Computed values

## cubic ZrCoPdIn in F4̄3m
r2SCAN + spin-orbit coupling results
orbital magnetic moment of cobalt with spins along c: 0.060 μB
orbital magnetic moment of palladium with spins along c: 0.007 μB
orbital moment μL of Co for spins parallel to the a axis: 0.061 μB
orbital moment μL of Pd for spins parallel to the a axis: 0.000 μB

## trigonal ScAlSi₂ in P3̄m1, in the unit cell of YAlSi₂
r2SCAN results
elastic constant C33: 80.10 GPa
elastic constant C44: 25.94 GPa
Poisson's ratio from the Hill-averaged bulk and shear moduli: 0.271
polycrystalline longitudinal sound velocity: 6.006 km s⁻¹
polycrystalline shear wave velocity: 3.367 km s⁻¹
elastic-constant Debye temperature TD: 413.4 K

## Ta on BP(110)
r2SCAN results
interfacial energy: 0.56 J/m^2

## monoclinic SnSeS₄ in P2/m
rVV10 results
theoretical VBM–CBM gap: 0.8 eV

## rhombohedral LiTaS₃ in R3c
HSE06 results
formation enthalpy: -1.0 eV atom⁻¹

## HgGa2Br8 in C2/c
r2SCAN+rVV10 results
mercury 5d occupation number per atom: 10
mean energy of the filled mercury 5d states measured from the valence band edge: -5.61 eV
gallium 4s occupation number per atom: 1.0
mean energy of the filled gallium 4s states measured from the valence band edge: -7.16 eV
gallium 4p occupation number per atom: 1.6
bromine 4p occupation number per atom: 5.3

## Zr2Mn2Co2SnPb in Pmn21, 2 + 2 superlattice
r2SCAN results
electronic density of states near the Fermi level (within about 0.4 eV): 0.766 states/eV per atom
spin polarization P close to the Fermi level: -68.38 %
maximum local spin moment: 3.704 μB

## monoclinic CH₄N₈O₄ in Pc
r2SCAN+rVV10 results
nitrogen 2p occupation number per atom: 3.0
mean energy of the filled nitrogen 2p states measured from the valence band edge: -5.27 eV

## tetragonal LaNi₂Si₂ in P4/nmm, (1 0 0)-oriented surface, 6.1 Å thin film
PBEsol results
electronic density of states near the Fermi level (within about 0.2 eV): 0.714 states/eV per atom

## orthorhombic CsNaAg₂I₄ in I222
r2SCAN+rVV10 results
VB1–VB2 splitting: 0.75 eV

## rhombohedral BaB₂S₄ in R3̄
r2SCAN+rVV10 results
barium 5p occupation number per atom: 6.0
mean energy of the filled barium 5p states measured from the valence band edge: -11.76 eV
boron 2p occupation number per atom: 2.3
sulfur 3p occupation number per atom: 4.6
mean energy of the filled sulfur 3p states measured from the valence band edge: -2.11 eV

## CrB-type niobium monoboride
AM05 results
electronic density of states near the Fermi level (within about 0.2 eV): 0.244 states/eV per atom
mean Fermi speed: 5.898 10⁵ m/s

## tetragonal CaNiRuGe₂ in I4̄m2
r2SCAN results
perceptual lightness L*: 72
redness (a*): 5
color parameter b*: 4
C* (CIELAB color): 7

## monoclinic BiCo₂F₉ in C2
r2SCAN+U results
elastic stiffness constant C44: 41.4 GPa
elastic stiffness constant C55: 28.4 GPa
elastic stiffness constant C66: 11.9 GPa
elastic stiffness constant C15: -13.8 GPa
elastic stiffness constant C25: 12.2 GPa
elastic stiffness constant C35: -7.2 GPa

## orthorhombic Mg₂AlTaN₄ in Pmn2₁, p-type conduction
r2SCAN + spin-orbit coupling results
Seebeck coefficient (1e+18 cm⁻³ doping, 900 K): 829 μV K⁻¹
Seebeck coefficient (1e+19 cm⁻³ doping, 900 K): 631 μV K⁻¹
Seebeck coefficient (1e+20 cm⁻³ doping, 900 K): 433 μV K⁻¹
Seebeck coefficient (1e+21 cm⁻³ doping, 900 K): 240 μV K⁻¹

## orthorhombic Ba₂CaBi₂ in Cmc2₁, interstitial H atom
r2SCAN+rVV10 with HSE06 band edges results
(+/−) thermodynamic transition level above the valence band edge: 0.42 eV
(+/−) thermodynamic transition level below the conduction band edge: 0.94 eV

## hexagonal LaCuO₂ in P6₃/mmc
WC results
V/N: 18 Å³/atom
experiment: LaCuO2 (R-3m): volume 18.10 Å³/atom (diffraction)

## orthorhombic WReFeB₆ in Pnma
r2SCAN results
elastic shear modulus: 243 GPa
E-modulus: 562 GPa

## monoclinic PtNb₂S₄Se₂ in C2/m, ultrathin sheet, N = 2 layers
SOGGA results
electronic density of states near the Fermi level (within about 0.2 eV): 0.186 states/eV per atom

## trigonal Cd₅HgS₅Te in P3m1
Stillinger-Weber (force field) results
V/N: 26 Å³/atom

## tetragonal YAgGa₅ in P4/mmm
r2SCAN results
average Bader charge of Y: 1.53 e
average Bader charge of Ag: -0.58 e
average Bader charge of Ga: -0.19 e

## cubic PuNi₄Cd in F4̄3m
r2SCAN results
V/N: 14 Å³/atom

## tetragonal zinc titanium nitride (ZnTiN₂) in I4̄2d
r2SCAN results
remark: without LO-TO splitting
highest optical phonon frequency at Γ: 771 cm^-1

## Co₃Ir/amorphous HfO₂ gate stack
r2SCAN with HSE06 band edges results
remark: a learned potential made the glass; doubtful
p-type Schottky barrier: 3.52 eV

## orthorhombic MnPd₂Zn in Pmmm
r2SCAN results
partial DOS of Mn 3d states at EF per eV and Mn atom: 0.16
partial DOS of Pd 4d states at EF per eV and Pd atom: 0.075
partial DOS of Zn 3d states at EF per eV and Zn atom: 0.005

## rhombohedral Al₂AsSb in R3m
PBEsol results
polycrystalline shear wave velocity: 2.861 km s⁻¹
elastic-constant Debye temperature TD: 319.8 K

## rhombohedral Na₂SrGeS₄ in R3c
AM05 results
V/N: 23 Å³/atom
experiment: volume 23.15 Å³/atom (296 K, diffraction)

## LaPdPt2Al2 in P-3m1
r2SCAN results
Fermi-level DOS including spin-orbit effects: 0.42 per eV per atom

## rhombohedral RbNa₂CeBr₆ in R3
HSE06 results
largest unsigned sphere-projected magnetic moment among cerium sites: 0.99 μB

## tetragonal Sr₂LaCu₃O₆ in P4/mmm
r2SCAN results
bulk modulus K: 115 GPa

## rhombohedral CaLa₂Co₉ in R3̄m
r2SCAN results
lanthanum 5d occupation number per atom: 2.7
occupied La 5d band center relative to the Fermi level: -2.42 eV
lanthanum 4f occupation number per atom: 0.3
occupied La 4f band center relative to the Fermi level: -1.56 eV
cobalt 3d occupation number per atom: 7.8
occupied Co 3d band center relative to the Fermi level: -2.43 eV

## triclinic C₆H₁₇Cl₂N₃O₅Pt in P1̄
r2SCAN+rVV10 shifted to the HSE06 gap results
direct-transition absorption onset at α = 1 × 10⁴ cm⁻¹: 4.09 eV
theoretical optical absorption onset relative to Eg: 0.04 eV
direct-transition absorption onset at α = 10 × 10⁴ cm⁻¹: 4.64 eV
linear absorption coefficient (direct transitions, 589 nm): 0.00 per μm
maximum theoretical PV efficiency for a 0.5-micrometer-thick absorber (direct absorption only): 0.0 %